crystal & symmetry & case & functional & remark & result & lab value \\
\hline
FeNi$_3$Pt$_4$ & I4/mmm & - & DFT (r2SCAN) & - & formation energy relative to the convex hull 0.0 meV/atom; atomization energy per atom 5.39 eV atom⁻¹; density of states at the Fermi energy 0.87 per eV per atom; unrenormalized Sommerfeld coefficient γ$_0$ 16.40 mJ/(mol K²); density 15.79 g/cm3; formation energy with SOC -0.208 eV atom⁻¹ & - \\
amorphous Hf85Si10Ta5 oxide & - & - & r²SCAN+rVV10 & a learned potential made the glass & vibrational entropy at room temperature 2.35 k_B per atom; zero-point energy per atom 71.7 meV/atom & - \\
Ni5Ga3 with Zn on 4 of 9 Ga sites & - & - & DFT (r2SCAN) & - & relative formation volume -12.5 %; formation enthalpy -0.295 eV/atom; energy relative to the lowest-energy decomposition products 0.0018 eV/atom & - \\
SrCaNi2Zn & Imm2 & on the lattice of SrCaPd2Zn & PBEsol+DMFT & - & linear specific heat coefficient γ 7.685 mJ/(mol K²) & - \\
Cd$_4$AsP$_7$ & P2 & - & PET-OMAD-S (machine-learned potential) & - & linear CTE α$_{avg}$ (300 K) 8.325 ppm/K; Grüneisen parameter at room temperature 0.718; C$_p$(300 K) 269.4 J/(mol K); 298.15 K entropy 380.2 J/(mol K) & - \\
Co$_2$Zn & I4/mmm & - & DFT (r2SCAN) & - & formation energy relative to the convex hull 58 meV/atom; atomization energy per atom 3.62 eV atom⁻¹; density of states at the Fermi energy 0.80 per eV per atom; unrenormalized Sommerfeld coefficient γ$_0$ 5.64 mJ/(mol K²); density 8.66 g/cm3 & - \\
ZrNiGa$_2$ & I4mm & - & DFT (r2SCAN) & - & formation energy relative to the convex hull 13 meV/atom; atomization energy per atom 4.63 eV atom⁻¹; density of states at the Fermi energy 0.37 per eV per atom; unrenormalized Sommerfeld coefficient γ$_0$ 3.48 mJ/(mol K²); density 7.87 g/cm3 & - \\
MnHfSe$_4$ & P2/m & - & r²SCAN+rVV10 & - & S$_{vib}$(50 K) 28.8 J/(mol K); S$_{vib}$(100 K) 81.6 J/(mol K); S$_{vib}$(200 K) 165.6 J/(mol K); S$_{vib}$(298 K) 220.8 J/(mol K); S$_{vib}$(600 K) 322.8 J/(mol K); S$_{vib}$(1000 K) 399.0 J/(mol K) & - \\
Zr$_2$FeAl$_3$ & R-3m & - & DFT (r2SCAN) & - & formation energy relative to the convex hull 6 meV/atom; atomization energy per atom 4.97 eV atom⁻¹; density of states at the Fermi energy 0.74 per eV per atom; unrenormalized Sommerfeld coefficient γ$_0$ 10.38 mJ/(mol K²); density 5.20 g/cm3 & - \\
Ni$_2$RhB & Cmcm & - & DFT (r2SCAN) & - & formation energy relative to the convex hull 16 meV/atom; atomization energy per atom 5.46 eV atom⁻¹; density of states at the Fermi energy 0.84 per eV per atom; unrenormalized Sommerfeld coefficient γ$_0$ 7.88 mJ/(mol K²); density 9.54 g/cm3 & - \\
α-Ti$_6$Sn$_5$ & - & - & DFT (r2SCAN) & - & formation energy relative to the convex hull 26 meV/atom; atomization energy per atom 4.41 eV atom⁻¹; density of states at the Fermi energy 0.67 per eV per atom; unrenormalized Sommerfeld coefficient γ$_0$ 17.5 mJ/(mol K²); density 6.80 g/cm3; formation energy with SOC -0.371 eV atom⁻¹ & Ti6Sn5 (P63/mmc): Sommerfeld coefficient = 40 mJ/(mol K²) (at a low temperature, from the heat capacity) \\
kotulskite (PdTe) & - & - & PBEsol+DMFT & - & linear specific heat coefficient γ 2.526 mJ/(mol K²) & Sommerfeld coefficient = 6.3 mJ/(mol K²) (below 10 K, from the heat capacity, on a polycrystal) \\
Zr$_3$Fe$_2$Au & P4/mmm & - & PBEsol+DMFT & - & linear specific heat coefficient γ 14.910 mJ/(mol K²) & - \\
Sc$_6$Ni$_2$Si & Immm & - & DFT (r2SCAN) & - & formation energy relative to the convex hull 39 meV/atom; atomization energy per atom 4.66 eV atom⁻¹; density of states at the Fermi energy 0.68 per eV per atom; unrenormalized Sommerfeld coefficient γ$_0$ 14.49 mJ/(mol K²); density 3.97 g/cm3 & - \\
TiVPtS$_6$ & Cm & -1% (010) biaxial strain & PBEsol+DMFT & - & linear specific heat coefficient γ 35.127 mJ/(mol K²) & - \\
MnNi$_3$ & R-3m & - & DFT (r2SCAN) & - & formation energy relative to the convex hull 24 meV/atom; atomization energy per atom 4.48 eV atom⁻¹; density of states at the Fermi energy 0.65 per eV per atom; unrenormalized Sommerfeld coefficient γ$_0$ 6.16 mJ/(mol K²); density 8.58 g/cm3 & - \\
ordered inverse spinel Zn$_2$SnO$_4$ & P4$_1$22 & - & r²SCAN, quasi-harmonic to first order, at constant pressure, with the electrons' part, if any & - & heat capacity at constant pressure at room temperature (r2SCAN) 138.6 J/(mol K) & - \\
YRh$_2$AlGa & Fmm2 & - & PBEsol+DMFT & - & linear specific heat coefficient γ 6.045 mJ/(mol K²) & - \\
Ca2Cu4SnGe3 & P-4m2 & - & DFT (r2SCAN) & - & formation energy relative to the convex hull 47 meV/atom; atomization energy per atom 3.81 eV atom⁻¹; density of states at the Fermi energy 0.35 per eV per atom; unrenormalized Sommerfeld coefficient γ$_0$ 8.2 mJ/(mol K²); density 6.14 g/cm3; formation energy with SOC -0.348 eV atom⁻¹ & - \\
Be$_{32}$OSe$_{31}$ & P-43m & element: O & r²SCAN, harmonic & - & r2SCAN first phonon gap ω$_{top}$/ω$_{bottom}$ (no gap = 1) 1.37; DFT-r2SCAN zero point energy 61.2 meV/atom; phonon entropy at 298 K calculated with r2SCAN 1350 J/(mol K); oxygen phonon band centre ω$_{av}$ (r2SCAN) 377 1/cm; mean force constant of O (r2SCAN) 146 N/m; RMS displacement of O along one axis at 0 K (r2SCAN) 0.0561 Å & - \\
ZrVCu$_2$Si$_4$ & P4mm & - & PBEsol+DMFT & - & linear specific heat coefficient γ 4.952 mJ/(mol K²) & - \\
Sr$_2$Mg$_5$Zn$_{12}$ & R-3m & - & DFT (r2SCAN) & - & formation energy relative to the convex hull 57 meV/atom; atomization energy per atom 1.71 eV atom⁻¹; density of states at the Fermi energy 0.33 per eV per atom; unrenormalized Sommerfeld coefficient γ$_0$ 14.6 mJ/(mol K²); density 5.05 g/cm3 & - \\
MoN$_2$ & P6$_3$/mmc & - & DFT (r2SCAN) & - & heat capacity at constant volume (50 K) 1.5 J/(mol K); heat capacity at constant volume (100 K) 9.6 J/(mol K); heat capacity at constant volume (200 K) 29.1 J/(mol K); heat capacity at constant volume (298 K) 44.1 J/(mol K); heat capacity at constant volume (600 K) 63.9 J/(mol K); heat capacity at constant volume (1000 K) 70.5 J/(mol K) & - \\
Hf$_2$TiC$_3$ & I4/mmm & - & DFT (r2SCAN) & - & min. optical phonon freq. at Γ (imag. as negative) 136.7 1/cm; linear CTE α$_{avg}$ (300 K) 6.001 ppm/K; Grüneisen parameter at room temperature 1.721; C$_p$(300 K) 112.86 J/(mol K); 298.15 K entropy 109.44 J/(mol K) & - \\
Sc$_7$Sn$_3$N$_2$ & Cmmm & - & DFT (r2SCAN) & - & formation energy relative to the convex hull 53 meV/atom; atomization energy per atom 5.14 eV atom⁻¹; density of states at the Fermi energy 0.59 per eV per atom; unrenormalized Sommerfeld coefficient γ$_0$ 16.7 mJ/(mol K²); density 5.20 g/cm3; formation energy with SOC -1.176 eV atom⁻¹ & - \\
SrZn2AlGe & I4mm & - & DFT (r2SCAN) & - & formation energy relative to the convex hull 39 meV/atom; atomization energy per atom 2.83 eV atom⁻¹; density of states at the Fermi energy 0.23 per eV per atom; unrenormalized Sommerfeld coefficient γ$_0$ 2.75 mJ/(mol K²); density 5.19 g/cm3 & - \\
Ta$_3$Se$_4$S$_2$ & P3m1 & - & r²SCAN+rVV10 & - & formation energy relative to the convex hull 21 meV/atom; atomization energy per atom 5.67 eV atom⁻¹; density of states at the Fermi energy 0.45 per eV per atom; unrenormalized Sommerfeld coefficient γ$_0$ 9.54 mJ/(mol K²); density 7.73 g/cm3; formation energy with SOC -1.007 eV atom⁻¹ & - \\
RhPd$_3$Sn$_4$ & Pm & - & DFT (r2SCAN) & - & formation energy relative to the convex hull 0.0 meV/atom; atomization energy per atom 4.36 eV atom⁻¹; density of states at the Fermi energy 0.25 per eV per atom; unrenormalized Sommerfeld coefficient γ$_0$ 4.80 mJ/(mol K²); density 9.72 g/cm3; formation energy with SOC -0.506 eV atom⁻¹ & - \\
Co$_3$PtNi$_2$ & I4$_1$/amd & -1.2% (001) biaxial strain & PBEsol+DMFT & - & linear specific heat coefficient γ 114.78 mJ/(mol K²) & - \\
Cs$_2$NaHoCl$_6$ & Fm-3m & - & r²SCAN+rVV10 & - & S$_{vib}$(50 K) 91 J/(mol K); S$_{vib}$(100 K) 200 J/(mol K); S$_{vib}$(200 K) 346 J/(mol K); S$_{vib}$(298 K) 440 J/(mol K); S$_{vib}$(600 K) 610 J/(mol K); S$_{vib}$(1000 K) 737 J/(mol K) & - \\
Zr$_2$Ta$_3$Ge$_4$ & P2$_1$/c & - & DFT (r2SCAN) & - & formation energy relative to the convex hull 0.0 meV/atom; atomization energy per atom 6.32 eV atom⁻¹; density of states at the Fermi energy 0.33 per eV per atom; unrenormalized Sommerfeld coefficient γ$_0$ 7.02 mJ/(mol K²); density 10.77 g/cm3; formation energy with SOC -0.680 eV atom⁻¹ & - \\
Ca$_4$Ta$_2$O$_9$ & P2$_1$/c & - & DFT (r2SCAN) & - & S$_{vib}$(50 K) 18 J/(mol K); S$_{vib}$(100 K) 74 J/(mol K); S$_{vib}$(200 K) 200 J/(mol K); S$_{vib}$(298 K) 308 J/(mol K); S$_{vib}$(600 K) 536 J/(mol K); S$_{vib}$(1000 K) 718 J/(mol K) & - \\